DFT results

La10Sn4N3 (I4/mmm) by r2SCAN meta-GGA -> minimum lanthanum–nitrogen bond distance d_min 2.51 Å, minimum lanthanum–tin bond distance d_min 3.35 Å
Cu2Bi2O2SSe (P4mm), sheet, 2 layers by MACE-MPA-0+D3(BJ) (machine-learned potential) -> energy of cleavage 2.29 J m-2
Pd2AuZn4 (I4/mmm, No. 139) by r2SCAN meta-GGA -> electric field gradient Vzz at Pd 6.49 ×10²¹ V/m², palladium electric field gradient (EFG) asymmetry parameter 0.83, abs(CQ) for Pd 104 MHz, highest NQR transition frequency for Pd 28.2 MHz, electric field gradient Vzz at Zn 6.92 ×10²¹ V/m², zinc electric field gradient (EFG) asymmetry parameter 0.25
ZnO (Cmcm, No. 63), (1 5 0) surface plane by r2SCAN meta-GGA -> surface energy γ 0.92 J m-2
Ba2MnTaO6 (C2/c) by r²SCAN+U -> [10−1]-direction electron mass 0.37 m_0, [101]-direction electron mass 6.2 m_0, b-axis electron effective mass 6.4 m_0
Ca2NpO5 (C2/c, No. 15) by r2SCAN meta-GGA -> local magnetic moment on Np 0.98 μB
Ba2LaTaSe6 (R-3) by HSE06 hybrid DFT -> electron effective mass m* 0.39 m_0
MnNbPdSe4 (Cm) by r2SCAN meta-GGA -> shear modulus G 27.6 GPa, Young's modulus of elasticity 69.4 GPa, negative ratio of transverse to axial strain 0.26, D_calc 6.45 g/cm^3, bulk modulus −V(∂P/∂V) 42.7 GPa, elastic anisotropy index Aᵁ 0.83
cubic perovskite BaSiO3 by GGA-PBEsol -> lowest zone-center optical phonon frequency (negative if imaginary) 126.9 1/cm
V3AlC (Pnma, No. 62) by r2SCAN meta-GGA -> average Bader volume per V atom 11.6 Å³, average Bader volume per Al atom 15.4 Å³, average Bader volume per C atom 10.7 Å³
BaIrSn (P4/nmm, No. 129) by r²SCAN+rVV10 -> net spin moment 0.00 μB per atom
Sr6IrBi2 (P-62m, No. 189) by r²SCAN+rVV10 -> ρλ product along the least favorable axis 347 ×10⁻¹⁶ Ω m²
cubic Cu3Au(110) on top of cubic gallium nitride (110) by r²SCAN+rVV10 with HSE06 band edges (remark: this method failed a lab check: a barrier's change between two metals on one substrate) -> electron injection barrier 1.08 eV, hole injection barrier 1.92 eV
ZrNbSi (Pnma) by r2SCAN meta-GGA -> net spin moment 0.00 μB per atom
NiPt (P2) by r2SCAN meta-GGA -> DOS at EF 0.85 per eV per atom
Rb2TmYTe4 (P2/m, No. 10) by r²SCAN+rVV10 -> average net Bader charge per Rb atom 0.77 e, average net Bader charge per Tm atom 1.82 e, average net Bader charge per Y atom 1.89 e, average net Bader charge per Te atom -1.31 e
Ti4MnFe (P4/mmm, No. 123) by r²SCAN+SOC -> orbital magnetic moment of manganese with spins along c 0.000 μB, m_orb(Mn) for M ∥ a 0.004 μB
cubic gallium phosphide (110) grown on tetragonal calcium tungstate (001), lattice match 2 by r²SCAN+rVV10 -> work of interfacial separation 0.582 J m-2, minimum distance across the interface d_min 2.05 Å, interfacial dipole energy 0.430 eV
Fe2NiPdN (P4/mmm, No. 123), (0 0 1) surface plane, NiPd-terminated, with Fe2N beneath by r2SCAN meta-GGA -> E_vac − EF 4.50 eV
rocksaline MgMoN2, sodium-on-molybdenum substitution, site fraction 1/8 by DD-RSH-CAM -> calculated energy gap between occupied and unoccupied states 0.000 eV
FeV2TeSe5 (Cm, No. 8), lattice parameters set to FeV2TeS5 values by vdW-DF2 -> DOS near EF (about ±0.2 eV) 0.569 states/eV per atom, spin polarization near EF -41.53 %, largest on-site spin moment 1.976 μB
La4Te3 (I-43d, No. 220) by r²SCAN+rVV10 (remark: metallic, and in good metals electrons carry most of the heat) -> ratio of bulk to shear moduli (K/G) 1.85, speed of sound (longitudinal) 3.92 km/s, transverse speed of sound 2.20 km/s, average elastic wave velocity vm 2.45 km/s, Debye temperature 231 K, amorphous limit of the lattice thermal conductivity 0.46 W/(m K)
TaV2C (Cmcm, No. 63), compare: mixture by RPBE against the same mixture relaxed again -> RPBE reaction energy for formation from the competing phases 79 meV atom⁻¹
HfSe (P-6m2) by r2SCAN meta-GGA -> shear modulus G 82.8 GPa, Young's modulus of elasticity 207 GPa, negative ratio of transverse to axial strain 0.25, D_calc 11.1 g/cm^3, bulk modulus −V(∂P/∂V) 135 GPa, elastic anisotropy index Aᵁ 0.75
Ni11Ge2Te4 (P4mm) by r²SCAN+rVV10 -> Drude plasma frequency 3.24 eV, vF,rms 3.50 ×10⁵ m/s, bulk resistivity × electron mean free path 17.8 ×10⁻¹⁶ Ω m², minimum unscreened plasma frequency 0.95 eV, largest principal value of ωp 3.91 eV, ρ0λ along the best axis 12.4 ×10⁻¹⁶ Ω m²
Na6Cd2O2(O2)3 (P3m1, No. 156) by r²SCAN+rVV10 -> D_calc 3.88 g/cm^3, signed distance to the hull of all other phases (positive above) 72 meV atom⁻¹, energy of cohesion 3.20 eV atom⁻¹
Cu2MgIn2S5 (Cm, No. 8) by the study of doping limits (r²SCAN+rVV10, against HSE06's band edges) -> n-type Fermi-level limit below EC 0.34 eV, p-type Fermi level limit above Ev 0.18 eV, lower of the n-type and p-type doping limits 0.18 eV
SrNiP2O7 (P21/c) by r²SCAN+U -> bulk modulus K 72 GPa
Al3BN4 (P-43m), at 6 GPa by r2SCAN meta-GGA -> lattice constant a 4.159 Å, D_calc 3.411 g/cm^3, mean nearest-neighbour (NN) spacing 1.724 Å, smallest first-neighbour distance of boron 1.644 Å, first-shell B bond distance (max.) 1.644 Å, relative change in volume ΔV/V0 -2.373 %
InAlP2 (P-4m2) by r2SCAN meta-GGA -> ordinary index of refraction no (E ⊥ c) 2.882, nc 2.902 [observed: InAlP2 (alloy, F-43m): refractive index 2.9251 (film, at 1735.21 nm, spectroscopic ellipsometry at 1.735 µm)]
Na2Li2TiSe4 (I-42m, No. 121) by r²SCAN+rVV10 -> electron effective mass m* 2.70 m_0
Ca2SnSe4 (Cmmm, No. 65) by r²SCAN+rVV10 -> bulk modulus K 40 GPa